Computed values

- hexagonal CaCu4Ga (P-6m2): r2SCAN elastic constant (C11) 140 GPa, elastic constant (C12) 62.6 GPa, elastic constant (C13) 80.2 GPa, elastic constant (C33) 182 GPa, elastic constant (C44) 48.2 GPa
- Ge (P43212): TPSS volume 21.1 Å³ per atom [experiment: volume = 20.45 Å³/atom (diffraction)]
- rhombohedral Y2Pd3Au3 (R32): r2SCAN states at Fermi level with spin-orbit coupling 0.49 per eV per atom
- triclinic La2SiO4(CO3) (P-1): GW (G0W0@r2SCAN) quasiparticle weight at valence top 0.79, quasiparticle weight at conduction bottom 0.84
- CeAuAsO (P4/nmm): r2SCAN states at Fermi level with spin-orbit coupling 0.54 per eV per atom
- trigonal AuSnSb (P3m1): HSE06 density of states within about 0.4 eV of the Fermi level 0.461 states/eV per atom
- β-Mo2N(101)/cubic MgAu(110): r2SCAN+rVV10 work of separation 2.87 J/m², shortest distance across 2.61 Å, contact potential -0.41 eV
- tetragonal ScAg8 (I4/mmm): r2SCAN absorption of a small sphere in water (400 to 700 nm) 21 μm²/μm³, absorption of a small sphere in water (700 to 1350 nm) 3.7 μm²/μm³
- wurtzite ZnO (P63mc): B3LYP theoretical least direct gap 2.78 eV, density 5.51 g/cm³, energy above competing phases -1030 meV/atom [experiment: band gap = 3.2 eV (wurtzite), density = 5.606 g/cm³ (zincite)]
- monoclinic K2CeSi6O15 (C2/c): HSE06 theoretical least direct gap 4.33 eV, theoretical band gap with spin-orbit coupling 4.26 eV
- monoclinic Ba2GeS4 (P2_1/m): r2SCAN+rVV10 mean electron mass 0.84 electron masses
- scheelite-type KRuO4: mBEEF density of states within about 0.4 eV of the Fermi level 0.409 states/eV per atom, spin polarisation near the Fermi level 79.75 %, largest spin moment on one atom 0.510 μB [experiment: ordered moment = 0.57 μB (for Ru, estimated from a single weak magnetic reflection, at 3.5 K, by neutron diffraction, on a powder)]
- tetragonal Sr2AgZn4Ga3 (P-4m2): r2SCAN bulk modulus 60 GPa
- monoclinic Sc8Sn2Te (C2/m): r2SCAN states at Fermi level with spin-orbit coupling 0.64 per eV per atom
- cubic FeTe (Fm-3m): WC (remark: not the ground state) volume 20.2 Å³ per atom [experiment: FeTe (P63/mmc): volume = 17.67 Å³/atom (diffraction)]
- PdAs3 (Im-3): r2SCAN phonon-limited resistivity at 300 K along the best direction in r2SCAN 63.28 μΩ cm, ratio of the highest to the lowest resistivity by direction in r2SCAN 1.00, phonon-limited resistivity at 77 K by Ziman's formula in r2SCAN 9.98 μΩ cm, rise of the phonon-limited resistivity with temperature at 300 K in r2SCAN 0.362 % per K, Drude lifetime of the electrons at 300 K in r2SCAN 7.1 fs, plasma energy in r2SCAN 3.29 eV
- PdAgAuAl (P4mm): r2SCAN interband ε2 (3 eV) 5.9, interband ε2 (5 eV) 4.3
- tetragonal ordered Mg0.75Cd0.125Zn0.125 (I4/mmm): LAK energy of formation 0.01 eV per atom
- orthorhombic Ba3TaAs3O (Pnma): r2SCAN and r2SCAN+rVV10 highest polar longitudinal frequency 696 cm-1
- rhombohedral MgZrO3 (R3c): HSE06 theoretical band gap 6.45 eV
- monoclinic K3PaSn2S6 (C2/m), W dopant on a Pa site, growth conditions giving the lowest defect formation energy: r2SCAN+rVV10 with HSE06 band edges formation energy with Fermi level in mid gap 1.97 eV
- cubic BaSnO3, Ba vacancy defect: r2SCAN with HSE06 band edges zero phonon line (electron capture at charge -1) 1.74 eV, relaxation energy (electron capture at charge -1) 0.91 eV, mean phonon energy (electron capture at charge -1) 47 meV, lower bound on the Huang Rhys factor (electron capture at charge -1) 19.2, classical barrier to nonradiative capture (electron capture at charge -1) 0.19 eV, emission peak if radiative (electron capture at charge -1) 0.83 eV
- Pt3B (P6322): r2SCAN resistivity times mean free path along worst axis 13.6 ×10⁻¹⁶ Ω m²
- junction between In0.1875Al0.625Ga0.1875N and GaN, pseudomorphic on GaN(0001): HSE06 with spin–orbit coupling theoretical first layer's gap 3.664 eV, theoretical second layer's gap 3.223 eV